DFT results

Calculations on Co3 Ti2 Zr1 in P4/mmm with DFT (r2SCAN) yield a bulk modulus B of 148 GPa.
With hybrid DFT (HSE06), we obtain for Au6 Ca1 Ge2 in P4/mmm a calculated VBM–CBM gap of 0.0 eV.
Calculations on Br1 K3 Mo2 O7 in P63/mmc with DFT (r2SCAN) yield a wavenumber of the most intense infrared band of 892 cm-1, a band strength A of the most intense IR absorption of 2499 km/mol, a ΣI_IR of 5639 km/mol and a highest LO frequency of the IR-active modes of 974 cm-1.
Calculations on Mg1 Ni2 Sc2 in P4/mbm with DFT (r2SCAN) yield a V/N of 17 Å3/atom.
Calculations on Cd1 Ce2 Rb2 Se6 in C2/m with r2SCAN+rVV10 yield a V/N of 33 Å3/atom.
Calculations on Ge3 Sc2 in Immm with r2SCAN, from the Fermi surface yield an average plasma frequency of 4.37 eV.
Calculations on Sn-119 Moessbauer spectrometry of Ag2 Cd1 S1 Sn1 Te3 in Cm with r2SCAN+rVV10 yield a δ(Sn) relative to CaSnO3 or SnO2 of 1.84 mm/s, a Sn quadrupole splitting of 0.17 mm/s, a principal EFG component Vzz at the Sn site of -1.79 ×10²¹ V/m² and a Sn quadrupolar asymmetry parameter ηQ of 0.91.
With SG4, we obtain for Mg2SiGeBi4 in I-4 (on the lattice of Mg2SiGeSb4) a minimum optical phonon frequency ω_min at the Γ point (imaginary modes negative) of -32.89 cm-1.
With hybrid DFT (HSE06), we obtain for Ge1 Se2 Sr1 in Cc a K_HSE06 of 28.6 GPa, a shear modulus calculated with the HSE06 hybrid functional of 13 GPa and an E (HSE06) of 35 GPa.
With r2SCAN+rVV10, we obtain for P4 Pt3 in Pbca a V/N of 16 Å3/atom.
With r2SCAN+rVV10 with HSE06 band edges, we obtain for NiAl(110) (Pm-3m) on top of CaBr2(110) (Pnnm) (remark: this method failed a lab check: a barrier's change between two metals on one substrate) an electron injection barrier of 2.23 eV and a hole injection barrier of 3.66 eV.
With r2SCAN with HSE06 band edges, we obtain for interstitial O (O_i) in calcite-type scandium borate an E(0/+) - E_VBM of 1.12 eV, an E_CBM - E(0/+) of 5.18 eV, an E(2-/0) - E_VBM of 2.54 eV and an E_CBM - E(2-/0) of 3.76 eV.
Calculations on H6 Ru1 Y1 in C2/m with DFT (PBEsol) yield a V/N of 8 Å3/atom.
With r2SCAN+rVV10, we obtain for Cs2 Cu2 Pa1 S4 in C2/m an average electron effective mass of 2.90 m_e.
Calculations on Bi2 Ni1 O6 Pd1 in P21/c with r2SCAN+U yield a Pd 4d electron count per atom (filled states) of 7.9, a centre of gravity of the occupied Pd 4d states with respect to the top of the valence band of -4.14 eV, an O 2p electron count per atom (filled states) of 5.0 and a centre of gravity of the occupied O 2p states with respect to the top of the valence band of -3.36 eV.
Calculations on Br2 La1 S2 in C2/m with r2SCAN+rVV10 yield a convex hull distance ΔE_hull of 122 meV atom⁻¹, a cohesive energy (E_coh) of 4.21 eV per atom and a mass per unit volume of 3.40 g/cm3.
Calculations on the neutral Ca vacancy (V_Ca) in γ-calcium orthogermanate (4a site (0, 0, 0), Ca-rich conditions) with DFT (r2SCAN) yield a formation energy of 10.4 eV.
Calculations on Pt7BiSb2 in I4/mmm with DFT (r2SCAN) yield a platinum 5d density of states at the Fermi energy per eV per platinum atom of 0.21, a bismuth 6s density of states at the Fermi energy per eV per bismuth atom of 0.052, a bismuth 6p density of states at the Fermi energy per eV per bismuth atom of 0.25, an antimony 5s density of states at the Fermi energy per eV per antimony atom of 0.098 and an antimony 5p density of states at the Fermi energy per eV per antimony atom of 0.13.
With PET-MAD-S 1.6 (machine-learned potential), we obtain for Al2 As3 Ga1 in P3m1 (-1% isotropic strain within the (10-10) plane) a ΔE vs. the undeformed cell of 1.889 meV atom⁻¹ and a mean in-plane stress (negative in compression) of -1.378 GPa.
With HSE06 + SOC, we obtain for p-type carriers in Sb4 Se3 in R-3m a peak relaxation-time-normalized power factor at 300 K of 11 ×10¹⁰ W/(m K² s), a peak relaxation-time-normalized power factor at 600 K of 27 ×10¹⁰ W/(m K² s) and a peak relaxation-time-normalized power factor at 900 K of 30 ×10¹⁰ W/(m K² s).
Calculations on B5 Mo3 Nb1 in Cmcm with DFT (r2SCAN) yield a bulk modulus B of 317 GPa.
Calculations on Ni1 Sn2 in Pnnm with hybrid DFT (HSE06) (remark: doubtful: it relaxed to a cell whose proportions differ from the given one's by over 8%) yield an E_f of -0.1 eV per atom.
Calculations on C9H14AgN3O5 in P-1 with r2SCAN+rVV10 yield an effective mass of electrons at an angle of 3° to [11−1] of 6.2 m_e.
Calculations on CaY3 in P-6m2 with DFT (r2SCAN) yield a mass per unit volume of 3.61 g/cm3.
With DFT (r2SCAN), we obtain for Au2 Si2 U1 in P4/nmm a DOS at EF with SOC of 0.52 per eV per atom.
With PBE0, we obtain for erlichmanite (osmium disulfide) (structure relaxed at the r²SCAN level) a calculated Eg^dir of 1.80 eV.
With r2SCAN with HSE06 band edges, we obtain for TiC in contact with InP(001) (remark: this method failed a lab check: a barrier's change between two contacts on one III–V crystal; this method failed a lab check: a barrier's change between two nitrides or other such compounds on Si or Ge) an electron injection barrier of 0.134 eV and a hole injection barrier of 1.20 eV.
With PET-OMAD-S (machine-learned potential), we obtain for rhombohedral aluminum carbide a V/N of 11 Å3/atom. Measurements on it find a volume of 11.42 Å³/atom (diffraction).
With r2SCAN+rVV10 shifted to the HSE06 gap, we obtain for Al1 Li2 Te4 Tl1 in I-4 a refractive index extrapolated to infinite wavelength of 2.71, a high-frequency dielectric constant ε∞ of 7.34, a n at 589 nm of 3.67, a Δn(λ → ∞) of 0.020, a refractive-index anisotropy at 589 nm of 0.218 and an absorption threshold for vertical transitions at α = 1 μm⁻¹ of 2.00 eV.
Calculations on Cl6 Mg1 Na1 Pu1 in P-31c with r2SCAN+rVV10 yield a magnitude of the spin contribution to the plutonium magnetic moment in the presence of SOC of 4.55 μB and a total spin moment (SOC included) of 4.86 μB per formula unit.
Calculations on Mg1 O6 Pa1 U1 in P-31c with DFT (r2SCAN) yield a conduction-band effective mass parallel to the ab plane of 33 m_e and an electron effective mass along the c axis of 17 m_e.
Calculations on K2 Ni2 S4 Zr1 in P-1 with DFT (r2SCAN) yield a magnetic moment per atom of 0.0 μB per atom.